{"compound": "BaSrCdSb₂", "space_group": "Cmc2₁", "method": "r2SCAN+rVV10", "average volume per atom [Å3/atom]": 35}
{"compound": "Ta2CoB2", "space_group": "P4/mbm", "method": "DFT-PBE", "average volume per atom [Å3/atom]": 11}
{"compound": "rutile-type SiO₂", "system": "ε_[110] = -1.2%, uniaxial", "method": "DFT-PBEsol", "average volume per atom [Å3/atom]": 8, "experimental value": "unstrained SiO2 (P42/mnm): volume = 7.77 Å³/atom (diffraction)"}
{"compound": "Nb₅SiB₄", "space_group": "Pmmn", "method": "DFT-PBE", "average volume per atom [Å3/atom]": 12}
{"compound": "rutile-type IrO₂", "method": "PET-OMAD-S (machine-learned potential)", "average volume per atom [Å3/atom]": 11, "experimental value": "volume = 10.68 Å³/atom (diffraction)"}
{"compound": "BeF₂", "space_group": "I4̄3m", "method": "r2SCAN+rVV10", "average volume per atom [Å3/atom]": 15, "experimental value": "volume = 17.24 Å³/atom (diffraction)"}
{"compound": "C15 ZrMo2", "space_group": "Fd-3m", "method": "PET-OMat-S (machine-learned potential)", "average volume per atom [Å3/atom]": 18, "experimental value": "volume = 18.15 Å³/atom (diffraction)"}
{"compound": "BiSeBr", "space_group": "Pmn2₁", "method": "r2SCAN+D4", "average volume per atom [Å3/atom]": 31}
{"compound": "HfGaSb", "space_group": "I4/mmm", "method": "DFT-r2SCAN", "average volume per atom [Å3/atom]": 21}
{"compound": "Sr2N", "space_group": "R-3m", "method": "DFT-PBE", "average volume per atom [Å3/atom]": 30}
{"compound": "zinc blende SiGe", "system": "pressurized to 2 GPa", "method": "DFT (LDA)", "average volume per atom [Å3/atom]": 20}
{"compound": "NiO(OH)", "space_group": "Pmn21", "method": "r2SCAN+rVV10", "average volume per atom [Å3/atom]": 7}
{"compound": "Sc₄Cu₃Au", "space_group": "Im3̄m", "method": "DFT-r2SCAN", "average volume per atom [Å3/atom]": 18}
{"compound": "BaGa2Po4", "space_group": "I422", "method": "r2SCAN+rVV10", "average volume per atom [Å3/atom]": 37}
{"compound": "Y₂Ru₂Al", "space_group": "I4/mmm", "method": "DFT-r2SCAN", "average volume per atom [Å3/atom]": 20}
{"compound": "FeCoP", "space_group": "Pnma", "method": "DFT-r2SCAN", "average volume per atom [Å3/atom]": 11}
{"compound": "Y₃Au₄Si₄", "space_group": "Immm", "method": "DFT-r2SCAN", "average volume per atom [Å3/atom]": 19}
{"compound": "NaBeBr₃", "space_group": "C2/c", "method": "r2SCAN+rVV10", "average volume per atom [Å3/atom]": 26}
{"compound": "MoGeSi", "space_group": "I4mm", "method": "DFT-PBEsol", "average volume per atom [Å3/atom]": 14}
{"compound": "SnICl", "space_group": "Pnma", "method": "HSE06+D3", "average volume per atom [Å3/atom]": 30}
{"compound": "SnPbSe2", "space_group": "P4/mmm", "method": "DFT-PBEsol", "average volume per atom [Å3/atom]": 27}
{"compound": "TiCuAl₂", "space_group": "P4/mmm", "method": "DFT-r2SCAN", "average volume per atom [Å3/atom]": 14}
{"compound": "Zr₂CAs", "space_group": "P6₃/mmc", "method": "DFT-r2SCAN", "average volume per atom [Å3/atom]": 16}
{"compound": "Ba2O(CN2)", "space_group": "R-3m", "method": "HSE06+D3", "average volume per atom [Å3/atom]": 20}